First-principles data

Formula; Symmetry; System; Functional; Remark; Result; experiment
lithium aluminum disulfide; R-3m; -; v2-sregTM; -; m_h* (harmonic average over directions) 0.825 m0; -
NaCaAsO4; Pnma; -; r²SCAN+SOC; -; "spin-splitting energy ΔE (VB) 0.00 meV; spin-splitting coefficient α_VB 0.00 eV Å; spin-orbit-induced spin splitting in the conduction band 0.00 meV; spin-splitting coefficient α_CB 0.00 eV Å"; -
hexagonal iron monogermanide; -; -; r2SCAN; the magnetic order is undecided; "maximum local moment m_max 2.34 Bohr magnetons; saturation magnetization 0.00 T; spin polarization ratio at the Fermi energy (absolute value) 0.00 %; energy of the lowest non-ferromagnetic order relative to the ferromagnetic state -0.7 meV per magnetic atom"; "ordered moment 1.6 μB (single crystal, for Fe, 4.2 K, single-crystal neutron diffraction); FeGe (B20, P213): saturation moment per atom 0.5 μB (bulk, field-saturated helimagnet)"
Zr6CuC4; Cmcm; -; r2SCAN; -; "shortest Zr–C distance 2.27 angstrom; shortest Zr–Cu distance 2.63 angstrom"; -
zinc-blende aluminum monophosphide; -; 600 K; r2SCAN; -; "third-order anharmonic force in classically sampled thermal configurations as a percent of the harmonic force 22; % of heat-carrying phonon scattering from 4ph processes 16; coherence contribution to lattice thermal conductivity in percent 1"; -
La8ZnIn2; C2/m; -; r2SCAN; -; worst-axis resistivity scaling figure of merit ρ_0 × λ 32.2 ×10⁻¹⁶ Ω m²; -
Sr2PdCu2; C2/m; -; r2SCAN; -; worst-axis resistivity scaling figure of merit ρ_0 × λ 32.1 ×10⁻¹⁶ Ω m²; -
K3NpO4(OH)2·2H2O; P2_1/c; -; r2SCAN; -; max. polar LO freq. 3557 cm⁻¹; -
YCu4Si3; P4/mmm; -; r2SCAN; -; density of states at the Fermi level 0.29 per eV per atom; -
Hg2ZnCl6; C2/c; -; r²SCAN+rVV10; -; computed direct band gap with SOC 3.07 eV; -
KInTe2(100) (I4/mcm)/Cu2CdSnTe4(101) (I-42m) interface; -; -; r²SCAN+rVV10; -; "work per unit area to separate the interface into two free surfaces 0.40 J/m2; shortest interfacial contact distance 2.56 angstrom; interfacial dipole shift -0.44 eV"; -
SrGdSiN3; Cmce; -; HSE06; -; computed band gap E_g 3.06 eV; -
KInTe2; I4/mcm; (1 0 0) surface plane, 4.3 Å thick film; MGGAC; -; VBM depth below vacuum 6.03 eV; -
K4OBrI; I4mm; -; PBEsol; -; K_0 16 GPa; -
Pt5AgSi; P4/mmm; -; optB88-vdW; -; "elastic stiffness constant C33 242.2 GPa; elastic stiffness constant C44 51.50 GPa; Poisson's ratio (Voigt–Reuss–Hill average) 0.375; polycrystalline longitudinal sound velocity 4.002 km/s; S-wave velocity of the polycrystalline material 1.789 km/s; elastic-constant Debye temperature T_D 237.7 K"; -
Ba3ZnPtO6; R-3c; barium vacancy (V_Ba); r²SCAN with HSE06 band edges; further charges may be stable; photoluminescence linewidth at room temperature for recombination of a conduction-band electron with the defect in charge state -1 0.53 eV; -